With PBEsol, we obtain for Zr2Te [P63/mmc] (on the lattice of Zr2Se) (remark: without LO-TO splitting) a highest Γ-point phonon frequency of 293 cm^-1. Calculations on intermetallic SrCd2PtPb [I4mm] (lattice parameters set to SrMg2PtPb values) with MACE-MPA-0 (machine-learned potential) (remark: doubtful: it relaxed to a cell whose proportions differ from the given one's by over 8%; without LO-TO splitting) yield a highest Γ-point phonon frequency of 122 cm^-1. With PET-OMat-S (machine-learned potential), we obtain for cobalt zirconium germanide (Co2ZrGe2) [I4/mmm] (biaxial ε∥ = -0.8%, (110) plane) (remark: without LO-TO splitting) a highest Γ-point phonon frequency of 332 cm^-1. Calculations on cesium sodium mercury arsenide (Cs2Na2HgAs2) [R-3m] with r2SCAN (remark: without LO-TO splitting) yield a highest Γ-point phonon frequency of 238 cm^-1. With PBEsol, we obtain for terbium oxysulfide [P-3m1] (remark: without LO-TO splitting) a highest Γ-point phonon frequency of 437 cm^-1. Calculations on HgAl4As4Se [R3m] with PET-OMAD-S+D3(BJ) (machine-learned potential) (remark: without LO-TO splitting) yield a highest Γ-point phonon frequency of 393 cm^-1. With HSE06+D3, we obtain for 3R-tungsten disulfide (-2.4% strain along the [1-100] axis, no transverse cell relaxation) (remark: without LO-TO splitting) a highest Γ-point phonon frequency of 463 cm^-1. Experiment gives unstrained WS2 (P63/mmc) a highest zone-centre phonon of 438.3 cm⁻¹ (powder, 300 K, infrared reflectance). With PBEsol, we obtain for intermetallic LiRuPdIn [F-43m] (remark: without LO-TO splitting) a highest Γ-point phonon frequency of 379 cm^-1. With rVV10, we obtain for ClIS [P1] (lattice parameters set to SeICl values) (remark: without LO-TO splitting) a highest Γ-point phonon frequency of 425 cm^-1. With PBEsol, we obtain for B2GeMgN4 [I-42m] (remark: without LO-TO splitting) a highest Γ-point phonon frequency of 926 cm^-1. With EAM (force field), we obtain for Co5Ni [Cmmm] (remark: without LO-TO splitting) a highest Γ-point phonon frequency of 316 cm^-1. Calculations on AgH4MoNS4 [I-4] with r²SCAN+rVV10 (remark: has imaginary modes; without LO-TO splitting) yield a highest Γ-point phonon frequency of 3361 cm^-1.